DFT results

At the PBEsol, quasi-harmonic to first order, at constant pressure level, YAlGe in Cmcm shows an isobaric heat capacity Cp at 300 K (PBEsol) of 72.0 J/(mol K).
According to r²SCAN, harmonic, Ba2PtIrN2 in P4/mmm has an edge wavenumber ratio ν_high/ν_low for the first gap in the r2SCAN lattice vibration spectrum (1 in the absence of a gap) of 1.23, an E_ZPE (r2SCAN) of 46.8 meV per atom and a phonon entropy at 298 K calculated with r2SCAN of 202.2 J/(mol K).
At the PBEsol level, cooperite (PtS) (at 5 GPa) shows a minimum optical phonon frequency ω_min at the Γ point (imaginary modes negative) of 108.5 cm^-1, an average linear thermal expansion coefficient at 300 K of 2.229 ppm/°C, a linear thermal expansion coefficient perpendicular to the c axis at 300 K of 1.001 ppm/°C, an αc at 300 K of 4.686 ppm/°C, an average Grüneisen parameter at 300 K of 0.524 and a heat capacity at 300 K under constant pressure of 42.62 J/(mol K). Measurements on PtS (cooperite (B17), P42/mmc) at ambient pressure find a heat capacity of 43.4 J/(mol K) (298 K).
According to PET-OMAD-S (machine-learned potential), akimotoite (MgSiO3) in R-3 has a minimum optical phonon frequency ω_min at the Γ point (imaginary modes negative) of 278.1 cm^-1, an average linear thermal expansion coefficient at 300 K of 6.787 ppm/°C, a linear thermal expansion coefficient perpendicular to the c axis at 300 K of 6.201 ppm/°C, an αc at 300 K of 7.959 ppm/°C, an average Grüneisen parameter at 300 K of 1.311 and a heat capacity at 300 K under constant pressure of 81.00 J/(mol K). As measured, it has a linear thermal expansion coefficient of 8.13 10⁻⁶/K (298 to 876 K, X-ray cell volumes), a linear thermal expansion coefficient of 10 10⁻⁶/K (ilmenite, along c, 298 to 876 K) and a heat capacity of 77 J/(mol K) (300 K, smoothed fit to three published calorimetric data sets). As measured, MgSiO3 (enstatite, Pbca) has a Grüneisen parameter of 1.23 (300 K).
At the r²SCAN+U, harmonic level, perovskite KCoF3 shows a S_vib (298 K, r2SCAN+U) of 142.5 J/(mol K), a wavenumber of the softest cell-doubling mode from r²SCAN+U (negative when imaginary) of 44 cm^-1, a ratio of upper to lower edge of the lowest phonon band gap (r2SCAN+U, 1 if no gap) of 1, a highest Γ-point phonon frequency without LO-TO splitting (r2SCAN+U) of 446 cm^-1, a largest imaginary phonon frequency (r2SCAN+U, reported as negative, 0 if none) of 0 cm^-1 and a r2SCAN+U frequency of the lowest zone-center optical mode (imaginary reported as negative) of 125 cm^-1. When KCoF3 (Pm-3m) is measured, the standard entropy is 39.4 cal/(mol K) (298.15 K, calorimetry) and the highest zone-centre phonon is 422.9 cm⁻¹ (infrared reflectivity fit).
At the r²SCAN, quasi-harmonic to first order, at constant pressure, with the electrons' part, if any level, Zr3Nb2Ge3B in P63/mcm shows a heat capacity at constant pressure at 300 K (r2SCAN) of 205.2 J/(mol K).
According to a learned potential, harmonic, at constant volume, on a structure that the potential relaxed and DFT didn't, NaLiZrF6 in P-31m (element: Li) has a harmonic phonon heat capacity at 298 K calculated with a machine-learned potential of 189.0 J/(mol K).
According to PBEsol, quasi-harmonic to first order, at constant pressure, with the electrons' part, if any, SmZn2Ge2 in I4/mmm has an isobaric heat capacity Cp at 300 K (PBEsol) of 125.0 J/(mol K).
At the PET-OMAD, quasi-harmonic to first order, at constant pressure (on a structure that the potential relaxed and DFT didn't) level, TaOsSb in F-43m shows a constant-pressure heat capacity at 300 K from a machine-learning potential of 72.0 J/(mol K).
According to PBEsol+DMFT at 600 K with a fixed double counting, MgTi2Se4 in Fd-3m (double counting: fixed, kelvin: 600) has a DMFT magnetic-ion character of the band-edge states (lesser of the two edge values, 0 if there is no gap or a broad band defines it) of 0.0 % and an electronic heat capacity coefficient by DMFT of 60.9 mJ/(mol K²).
According to self-consistent phonons (a learned potential corrected by PBEsol, on DFT's structure as the potential relaxed it when warm), LiTlI2 in I4/mcm (temperature: 300) has a lattice vibrational contribution to the entropy at 300 K within SCPH on a PBEsol-corrected potential of 208.0 J/(mol K) and a SCPH phonon stabilisation temperature with an interatomic potential corrected to PBEsol of 0.0 K.
According to PET-OMAD-S (machine-learned potential), CuAl3 in I4/mmm has a minimum optical phonon frequency ω_min at the Γ point (imaginary modes negative) of 97.65 cm^-1, an average linear thermal expansion coefficient at 300 K of 14.61 ppm/°C, a linear thermal expansion coefficient perpendicular to the c axis at 300 K of 14.33 ppm/°C, an αc at 300 K of 15.15 ppm/°C, an average Grüneisen parameter at 300 K of 1.510 and a heat capacity at 300 K under constant pressure of 93.96 J/(mol K).
At the PBEsol level, rock salt NbC shows an average linear thermal expansion coefficient at 300 K of 5.356 ppm/°C, an average Grüneisen parameter at 300 K of 1.848, a heat capacity at 300 K under constant pressure of 37.42 J/(mol K) and an entropy S at T = 298.15 K of 34.14 J/(mol K). Experimentally, it has a linear thermal expansion coefficient of 7 10⁻⁶/K, a heat capacity of 36.8 J/(mol K) (B1) and a standard entropy of 35.4 J/(mol K) (298 K).
According to self-consistent phonons (a learned potential corrected by r²SCAN+rVV10, on DFT's structure as the potential relaxed it when warm), suredaite (PbSnS3) (temperature: 300) has a vibrational entropy at 300 K from SCPH with an r2SCAN-corrected machine-learning potential of 174.5 J/(mol K) and a lowest temperature of dynamical stability from SCPH with an r2SCAN-corrected MLIP of 0.0 K.
At the a learned potential, harmonic, on a structure that the potential relaxed and DFT didn't level, Li6B3Sb in C2/m shows a first phononic band gap edge ratio from a machine-learned interatomic potential (upper/lower, 1 when there is no gap) of 1.01, a zero-point energy from a machine-learned potential of 67.5 meV per atom and a vibrational entropy at 298 K by a learned potential of 207 J/(mol K).
According to r²SCAN+rVV10, quasi-harmonic to first order, at constant pressure, HgPtCl6 in R-3 has a heat capacity at constant pressure at 300 K (r2SCAN) of 188.8 J/(mol K).
At the PBE level, wurtzite BeS shows a minimum optical phonon frequency ω_min at the Γ point (imaginary modes negative) of 161.4 cm^-1, an average linear thermal expansion coefficient at 300 K of 6.397 ppm/°C, a linear thermal expansion coefficient perpendicular to the c axis at 300 K of 6.578 ppm/°C, an αc at 300 K of 6.035 ppm/°C, an average Grüneisen parameter at 300 K of 0.856 and a heat capacity at 300 K under constant pressure of 36.68 J/(mol K). As measured, BeS (F-43m) has a heat capacity of 34 J/(mol K) (298 K).
At the a learned potential, quasi-harmonic to first order, at constant pressure, on a structure that the potential relaxed and DFT didn't level, GdCo4B4 in P42/n shows a constant-pressure heat capacity at 300 K from a machine-learning potential of 171.9 J/(mol K).
According to PBEsol, Li2PdGa in F-43m has a minimum optical phonon frequency ω_min at the Γ point (imaginary modes negative) of 158.9 cm^-1, an average linear thermal expansion coefficient at 300 K of 18.32 ppm/°C, an average Grüneisen parameter at 300 K of 1.557, a heat capacity at 300 K under constant pressure of 90.72 J/(mol K) and an entropy S at T = 298.15 K of 112.16 J/(mol K).
At the PBE level, B2 HfRu in Pm-3m shows an average linear thermal expansion coefficient at 300 K of 6.715 ppm/°C, an average Grüneisen parameter at 300 K of 1.710, a heat capacity at 300 K under constant pressure of 48.46 J/(mol K) and an entropy S at T = 298.15 K of 69.40 J/(mol K).
At the harmonic phonons (r²SCAN+U, with PBEsol+U's Born charges) level, KCo4(PO4)3 in Pnnm shows a S_vib (298 K, r2SCAN+U) of 376 J/(mol K), a wavenumber of the softest cell-doubling mode from r²SCAN+U (negative when imaginary) of 29 cm^-1, a ratio of upper to lower edge of the lowest phonon band gap (r2SCAN+U, 1 if no gap) of 1.04, a highest Γ-point phonon frequency without LO-TO splitting (r2SCAN+U) of 1201 cm^-1, a largest imaginary phonon frequency (r2SCAN+U, reported as negative, 0 if none) of 0 cm^-1 and a r2SCAN+U frequency of the lowest zone-center optical mode (imaginary reported as negative) of 47 cm^-1.
At the PBEsol level, InBP2 in P3m1 shows a minimum optical phonon frequency ω_min at the Γ point (imaginary modes negative) of 69.50 cm^-1, an average linear thermal expansion coefficient at 300 K of 3.642 ppm/°C, a linear thermal expansion coefficient perpendicular to the c axis at 300 K of 3.036 ppm/°C, an αc at 300 K of 4.855 ppm/°C, an average Grüneisen parameter at 300 K of 0.473 and a heat capacity at 300 K under constant pressure of 82.28 J/(mol K).
At the PBEsol level, LiI in Fm-3m shows an average linear thermal expansion coefficient at 300 K of 45.53 ppm/°C, an average Grüneisen parameter at 300 K of 2.011, a heat capacity at 300 K under constant pressure of 51.72 J/(mol K) and an entropy S at T = 298.15 K of 82.72 J/(mol K). Experimentally, it has a linear thermal expansion coefficient of 56 10⁻⁶/K (273 to 350 K), a Grüneisen parameter of 2.19 (NaCl structure, from thermal data), a heat capacity of 51.04 J/(mol K) (298 K) and a standard entropy of 86.78 J/(mol K) (298.15 K).
At the PET-OMAD-S (machine-learned potential) level, CrB-type ScSi in Cmcm shows a minimum optical phonon frequency ω_min at the Γ point (imaginary modes negative) of 189.9 cm^-1, an average linear thermal expansion coefficient at 300 K of 9.282 ppm/°C, an average Grüneisen parameter at 300 K of 1.390, a heat capacity at 300 K under constant pressure of 44.12 J/(mol K) and an entropy S at T = 298.15 K of 45.50 J/(mol K). When it is measured, the linear thermal expansion coefficient is 9.4 10⁻⁶/K (293 to 853 K).